First-principles data

orthorhombic USeS [#62] by DFT (r2SCAN) => cell volume per atom 22.3 Å³/atom
Cs5SeI3 [P63cm] by r2SCAN+rVV10 => theoretical smallest direct gap 1.76 eV
tetragonal MgGa2S4 [#121] by r2SCAN+rVV10 => ΔH_f -1.06 eV/atom
triclinic Sb4Br3 [#2] by r2SCAN+D4 => theoretical density 4.73 g/cm³
FeB-type TiSi by DFT (r2SCAN) => total magnetic moment per atom 0.00 Bohr magnetons per atom
Ruddlesden-Popper Sr2TiO4, -3% biaxial strain in the (001) plane, other dimensions held by WC => directional harmonic mean hole mass ⟨1/m_h*⟩⁻¹ 1.323 m_0, elastic strain energy 28.71 meV per atom, ⟨σ_∥⟩ (tension positive) -12.38 GPa
tetragonal LaCuGa4Ge2 [#123] by DFT (PBEsol) => cell volume per atom 18.7 Å³/atom
hexagonal FeSe [P63/mmc] by PET-OMat-S (machine-learned potential) => frequency of the lowest Γ-point optical mode (negative values denote imaginary frequencies) 121.1 1/cm
cubic Ag2O [#224] by r2SCANh => theoretical energy band gap 0.97 eV; vs experiment: band gap = 1.2 eV (300 K)
wurtzite ZnO [#186], +1.5% biaxial strain in the (0001) plane by PBE0@PBE => theoretical energy band gap 3.33 eV; vs experiment: unstrained ZnO (wurtzite, P63mc): band gap = 3.37 eV
trigonal BaGaSiH [#156] by r2SCAN with independent particles and r2SCAN's gap => independent-particle electronic dielectric constant 13.93, spread in the absorption edge across light polarizations 0.00 eV
tetragonal LaYAl2O6 [#121] by revTPSS (remark: doubtful) => directional harmonic mean hole mass ⟨1/m_h*⟩⁻¹ 1.104 m_0
rhombohedral BaBi2S4 [#166] by hybrid DFT (HSE06) => theoretical energy band gap 1.67 eV
monoclinic Hg3IBr5 [#9] by r2SCAN+rVV10 => bulk modulus B_0 12 GPa
hexagonal Mg2CuZn3 [#194] by DFT (r2SCAN) => spectral width of the hyperbolic region 0.00 eV, C*_ab 0.00, L* 89, color coordinate a* 0.00, color coordinate b* 0.00, minimum plasma energy over polarizations 5.99 eV
rhombohedral RbFe4Ni3As2 [#166] by DFT (r2SCAN) => theoretical density 6.55 g/cm³, energy of cohesion 4.12 eV/atom, density of states at the Fermi energy 0.72 per eV per atom
orthorhombic Cs4CoO3 [#44] by DFT (r2SCAN) => ΔH_f -1.17 eV/atom
Cs4K2(O2)3 [Immm] by DFT (r2SCAN) => theoretical density 4.11 g/cm³, energy of cohesion 2.93 eV/atom
GeCoSi [F-43m] by DFT (PBEsol) => C44 60.30 GPa, Poisson's ratio (Hill) 0.351, longitudinal acoustic velocity (polycrystalline average) 5.863 km s⁻¹, polycrystalline shear wave velocity 2.812 km s⁻¹, Debye temperature from elastic constants 395.5 K
rhombohedral Hf2Cr3CN4 [#166], on the lattice of Hf2Ti3CN4 by DFT (r2SCAN) => DOS within ~0.2 eV of E_F 0.204 states/eV per atom, spin polarisation of the electronic states near the Fermi level 25.37 %, maximum spin magnetic moment on a single atom 2.923 μ_B
orthorhombic MgFeSiO4 [#74] by DFT (r2SCAN) => cell volume per atom 9.7 Å³/atom
monoclinic Bi(TeO3)F [#14] by r2SCAN+D4 => ΔH_f -1.55 eV/atom
tetragonal Ti5O9 [#83] by r2SCAN+U => cell volume per atom 12.1 Å³/atom; vs experiment: Ti5O9 (P-1): volume = 10.61 Å³/atom (diffraction)
trigonal CaGaSiH [#156], +3% biaxial strain in the (0001) plane by MACE-MPA-0 (machine-learned potential) => frequency of the lowest Γ-point optical mode (negative values denote imaginary frequencies) 134.7 1/cm
hexagonal BaAl2O4 [#182] by DD-RSH-CAM with spin-orbit coupling => theoretical lowest direct band-to-band transition energy minus band gap in DD-RSH-CAM 0.15 eV
AlB2-type VB2 [#191] by phonons alone in r2SCAN, at 300 K => electronic mean free path ℓ at room temperature calculated with r²SCAN 9.6 nm
hexagonal Dy3Co11B4 [#191] by DFT (PBE) (remark: 4f moments left out) => maximum magnetic moment on an individual atom 1.67 μ_B, magnetisation μ_0M 0.39 T, abs((N_↑ − N_↓)/(N_↑ + N_↓)) at E_F 65 %, energy of the lowest non-ferromagnetic order relative to the ferromagnetic state 7 meV per magnetic atom; vs experiment: saturation moment per atom = 1.06 μB
rhombohedral AlTiO3I [#148] by DFT (r2SCAN) => theoretical energy band gap 1.10 eV
purple plague (AuAl2) [#225] by DFT (r2SCAN) => r2SCAN electron-phonon resistivity at room temperature in the lowest-resistivity direction 5.99 μΩ·cm, r2SCAN electrical resistivity anisotropy ratio (max/min) 1, Ziman resistivity ρ_e-ph at T = 77 K (r²SCAN) 0.74 μΩ·cm, temperature coefficient of the phonon-limited resistivity at room temperature in r2SCAN 0.389 % per K, Drude relaxation time at room temperature (r2SCAN) 13.7 fs, intraband plasma energy at the r2SCAN level 7.72 eV
Lu2InN3 [P-3m1] by DFT (PBE) => theoretical lowest direct band-gap energy E_dir 1.710 eV
rhombohedral KTiO2 [#166] by DFT (r2SCAN) => theoretical density 3.93 g/cm³, decomposition energy ΔE_d (compound minus competing phases) 103 meV per atom, energy of cohesion 5.39 eV/atom, density of states at the Fermi energy 0.22 per eV per atom
HfSiC2 [P-4m2], -2% uniaxial strain along [100] by DFT (PBEsol) => cell volume per atom 12.8 Å³/atom